At the PET-OMAD-S (machine-learned potential) level, intermetallic WRu2Al (Fm-3m, no. 225) shows a lowest optical phonon at the zone centre (negative if imaginary) of 157.5 cm⁻¹, a mean linear thermal expansion coefficient at 300 K of 8.263 10⁻⁶/K, a mean Grüneisen parameter at 300 K of 2.339, a heat capacity at constant pressure at 300 K of 94.04 J/(mol K) and an entropy at 298.15 K of 124.36 J/(mol K).
According to DFT-PBEsol, Be (P63/mmc, no. 194) (pressure: 3 GPa) has an entropy at 298.15 K of 8.361 J/(mol K). Experimentally, Be (P63/mmc) at ambient pressure has a standard entropy of 2.28 cal/(mol K).
According to PET-MAD corrected by r²SCAN, by thermodynamic integration, Na3ScF6 (P21/c) has a melting point of 1150 K, a heat of fusion by a potential corrected by DFT of 67 kJ/mol and a change of volume on melting by a potential corrected by DFT of 10.7 %. As measured, Na3ScF6 (P21/c) has a melting point of 894 °C (congruent).
According to a learned potential, harmonic, on a structure that the potential relaxed and DFT didn't, lithium thallium mercury selenide (LiTlHgSe2) (I-4m2, no. 119) (element: Tl) has a ratio of the lowest phonon gap's upper edge to its lower (1 if there is no gap) by a learned potential of 1.3, a zero-point energy by a learned potential of 23.4 meV per atom, a vibrational entropy at 298 K by a learned potential of 234.5 J/(mol K), a mean frequency of Tl's vibrations by a learned potential of 31 cm⁻¹ and a root-mean-square displacement of Tl along one axis at 298 K by a learned potential of 0.225 Å.
At the PBEsol, harmonic level, rutile-type ZrO2 (P42/mnm, no. 136) shows a ratio of the lowest phonon gap's upper edge to its lower (1 if there is no gap) by PBEsol of 1, a zero-point energy by PBEsol of 64.1 meV per atom, a vibrational entropy at 298 K by PBEsol of 58.5 J/(mol K) and a harmonic heat capacity at 298 K by PBEsol of 58.2 J/(mol K). When ZrO2 (baddeleyite, P21/c) is measured, the standard entropy is 50.4 J/(mol K) and the heat capacity is 56.1 J/(mol K) (298 K).
According to r²SCAN, quasi-harmonic to first order, at constant pressure, with the electrons' part, if any, scandium rhenium boride (ScReB2) (Pnma, no. 62) has a heat capacity at constant pressure at 300 K by r2SCAN of 74.4 J/(mol K).
At the DFT-PBEsol level, δ-Al3Ni2 (P-3m1) shows a lowest optical phonon at the zone centre (negative if imaginary) of 202.4 cm⁻¹, a mean linear thermal expansion coefficient at 300 K of 9.869 10⁻⁶/K, a thermal expansion coefficient across the c axis at 300 K of 10.61 10⁻⁶/K, a thermal expansion coefficient along the c axis at 300 K of 8.387 10⁻⁶/K, a mean Grüneisen parameter at 300 K of 1.552 and a heat capacity at constant pressure at 300 K of 111.95 J/(mol K).
According to PBEsol, harmonic, strontium silver arsenide (SrAgAs) (P63/mmc, no. 194) (element: Sr) has a ratio of the lowest phonon gap's upper edge to its lower (1 if there is no gap) by PBEsol of 1.11, a zero-point energy by PBEsol of 21.1 meV per atom, a vibrational entropy at 298 K by PBEsol of 128.1 J/(mol K), a mean frequency of Sr's vibrations by PBEsol of 104 cm⁻¹, a mean force constant of Sr by PBEsol of 60 N/m and a root-mean-square displacement of Sr along one axis at 0 K by PBEsol of 0.045 Å.
At the PET-OMAD-S (machine-learned potential) level, antifluorite Rb2Te (Fm-3m) shows a lowest optical phonon at the zone centre (negative if imaginary) of 71.44 cm⁻¹, a mean linear thermal expansion coefficient at 300 K of 35.52 10⁻⁶/K, a mean Grüneisen parameter at 300 K of 1.570, a heat capacity at constant pressure at 300 K of 77.91 J/(mol K) and an entropy at 298.15 K of 166.65 J/(mol K).
At the PET-OMAD-S (machine-learned potential) level, intermetallic KSnBi (P63mc, no. 186) shows a lowest optical phonon at the zone centre (negative if imaginary) of 26.84 cm⁻¹, a mean linear thermal expansion coefficient at 300 K of 20.85 10⁻⁶/K, a thermal expansion coefficient across the c axis at 300 K of 4.226 10⁻⁶/K, a thermal expansion coefficient along the c axis at 300 K of 54.10 10⁻⁶/K, a mean Grüneisen parameter at 300 K of 1.129 and a heat capacity at constant pressure at 300 K of 75.15 J/(mol K).
According to a learned potential, harmonic, at constant volume, on a structure that the potential relaxed and DFT didn't, Ba2Ga2H9F (R3, no. 146) has a harmonic heat capacity at 298 K by a learned potential of 189 J/(mol K).
At the PBEsol, harmonic, at constant volume level, calcium cobalt manganese oxide (Ca2CoMnO6) (R-3, no. 148) shows a harmonic heat capacity at 298 K by PBEsol of 198 J/(mol K).
According to DFT-PBEsol, hafnium tin sulfide (HfSnS4) (I-4, no. 82) has a lowest optical phonon at the zone centre (negative if imaginary) of 63.00 cm⁻¹, a mean electronic relative permittivity of 5.819, a mean linear thermal expansion coefficient at 300 K of 24.54 10⁻⁶/K, a mean Grüneisen parameter at 300 K of 0.472, a heat capacity at constant pressure at 300 K of 137.34 J/(mol K) and an entropy at 298.15 K of 218.82 J/(mol K).
According to r²SCAN+U, harmonic, at constant volume, lithium nickel oxide (LiNi3O4) (C2/m, no. 12) has a harmonic heat capacity at 298 K by r2SCAN+U of 156.0 J/(mol K).
At the DFT (LDA) level, HfTiH4 (P4/mmm) shows a mean linear thermal expansion coefficient at 300 K of 5.208 10⁻⁶/K, a mean Grüneisen parameter at 300 K of 1.200, a heat capacity at constant pressure at 300 K of 56.904 J/(mol K) and an entropy at 298.15 K of 66.96 J/(mol K).
According to a learned potential, harmonic, at constant volume, on a structure that the potential relaxed and DFT didn't, BaSb2O4 (Pccn) has a harmonic heat capacity at 298 K by a learned potential of 144.9 J/(mol K).
At the PET-MAD corrected by r²SCAN, by thermodynamic integration level, strontium actinium hafnium oxide (SrAc2HfO6) (P21/c, no. 14) shows a melting point of 1844 K, a heat of fusion by a potential corrected by DFT of 148 kJ/mol and a change of volume on melting by a potential corrected by DFT of 9.3 %.
At the DFT-PBEsol level, NiAs-type PtSb shows an entropy at 298.15 K of 88.50 J/(mol K).
According to DFT (LDA), rock salt CsI has a mean linear thermal expansion coefficient at 300 K of 29.25 10⁻⁶/K, a mean Grüneisen parameter at 300 K of 1.484, a heat capacity at constant pressure at 300 K of 51.50 J/(mol K) and an entropy at 298.15 K of 121.04 J/(mol K). When CsI (CsCl type, Pm-3m) is measured, the linear thermal expansion coefficient is 48.6 10⁻⁶/K. When CsI (Pm-3m) is measured, the Grüneisen parameter is 2 (298.15 K, thermodynamic), the heat capacity is 52.8 J/(mol K) (298.15 K, evaluated compilation) and the standard entropy is 123.05 J/(mol K) (298.15 K).
At the PBEsol, quasi-harmonic to first order, at constant pressure, with the electrons' part, if any level, intermetallic Ni3Al7 (Im-3m, no. 229) shows a heat capacity at constant pressure at 300 K by PBEsol of 227 J/(mol K).
At the r²SCAN, quasi-harmonic to first order, at constant pressure, with the electrons' part, if any level, MoP (P-6m2) shows a heat capacity at constant pressure at 300 K by r2SCAN of 43.0 J/(mol K).
At the a learned potential, harmonic, at constant volume, on a structure that the potential relaxed and DFT didn't level, Mn2Ge (P-62m) shows a harmonic heat capacity at 298 K by a learned potential of 69.3 J/(mol K).
At the DFT-PBEsol level, half-Heusler MgAuSn shows a lowest optical phonon at the zone centre (negative if imaginary) of 132.9 cm⁻¹, a mean linear thermal expansion coefficient at 300 K of 14.05 10⁻⁶/K, a mean Grüneisen parameter at 300 K of 1.803, a heat capacity at constant pressure at 300 K of 74.07 J/(mol K) and an entropy at 298.15 K of 117.45 J/(mol K).
According to r²SCAN, harmonic, at constant volume, HfIrGe (Pnma) (element: Ge) has a harmonic heat capacity at 298 K by r2SCAN of 71.1 J/(mol K).
At the DFT-PBEsol level, zinc blende ZnS (F-43m, no. 216) (pressure: 5 GPa) shows a mean Grüneisen parameter at 300 K of 0.556, a heat capacity at constant pressure at 300 K of 44.30 J/(mol K) and an entropy at 298.15 K of 57.08 J/(mol K). When ZnS (F-43m) at ambient pressure is measured, the heat capacity is 47.36 J/(mol K) (300 K, handbook value). When ZnS (sphalerite, F-43m) at ambient pressure is measured, the standard entropy is 57.7 J/(mol K) (298.15 K). When ZnS (zincblende, F-43m) at ambient pressure is measured, the Grüneisen parameter is -0.14 (low-temperature limit, from thermal expansion).
According to PBEsol, quasi-harmonic to first order, at constant pressure, intermetallic MgTl (R-3m, no. 166) has a heat capacity at constant pressure at 300 K by PBEsol of 51.6 J/(mol K).
According to PBEsol+DMFT at 600 K, sodium ruthenium oxide (NaRuO2) (Fd-3m, no. 227) (double counting: following, kelvin: 600) has a magnetic ions' share of the states at the poorer edge of the gap by DMFT, taken as 0 if there is no gap or a wide band sets it of 0.0 % and an electronic heat capacity coefficient by DMFT of 84.0 mJ/(mol K²).
According to PBEsol, quasi-harmonic to first order, at constant pressure, with the electrons' part, if any, Li2NiPb (F-43m) has a heat capacity at constant pressure at 300 K by PBEsol of 93.2 J/(mol K).
According to PBEsol, harmonic, at constant volume, Ni2InSbO6 (R3, no. 146) has a harmonic heat capacity at 298 K by PBEsol of 196 J/(mol K).
According to PET-OMAD-S (machine-learned potential), Ba3SrF8 (Pm-3m) has a mean linear thermal expansion coefficient at 300 K of 21.30 10⁻⁶/K, a mean Grüneisen parameter at 300 K of 1.835, a heat capacity at constant pressure at 300 K of 288.5 J/(mol K) and an entropy at 298.15 K of 380.9 J/(mol K).
At the PET-OMAD-S (machine-learned potential) level, AlB2-type ZrB2 shows an entropy at 298.15 K of 38.52 J/(mol K). In experiments on it, the standard entropy is 35.94 J/(mol K) (single crystal, 298.15 K, adiabatic calorimetry).
According to PET-OMAD-S (machine-learned potential), Pb (Fm-3m) (at 1 GPa) has a mean linear thermal expansion coefficient at 300 K of 29.19 10⁻⁶/K, a mean Grüneisen parameter at 300 K of 2.734, a heat capacity at constant pressure at 300 K of 26.61 J/(mol K) and an entropy at 298.15 K of 63.51 J/(mol K). In the lab, Pb (Fm-3m) at ambient pressure shows a linear thermal expansion coefficient of 29 10⁻⁶/K (293 K, selected literature value), a Grüneisen parameter of 2.78 (at normal volume (V/V0 = 1)) and a heat capacity of 26.7 J/(mol K). In the lab, Pb (cubic, Fm-3m) at ambient pressure shows a standard entropy of 64.81 J/(mol K) (298 K).